Calculated properties

1. Bi3CmO6 [R3]: hybrid DFT (HSE06) calculated bandgap 3.32 eV
2. Y2Sn3 [P4/m]: DFT (r2SCAN) calculated bandgap 0.00 eV
3. Lu2V2O7 [P1]: hybrid DFT (HSE06) calculated bandgap 1.70 eV
4. Au12Zn6In [R-3]: DFT (r2SCAN) calculated bandgap 0.00 eV
5. Pt5AgSi [P4/mmm]: DFT (PBEsol) calculated bandgap 0.00 eV
6. CdI2-type GeI2, based on the r²SCAN-rVV10 crystal structure: hybrid DFT (HSE06) calculated bandgap 2.58 eV; vs experiment: band gap = 2.59 eV (optical measurement)
7. Pu6VO12 [R-3]: hybrid DFT (HSE06) calculated bandgap 0.36 eV
8. VZr3Se5Te3 [P3m1], on the lattice of VPt3Se5Te3: r²SCAN+rVV10 calculated bandgap 0.00 eV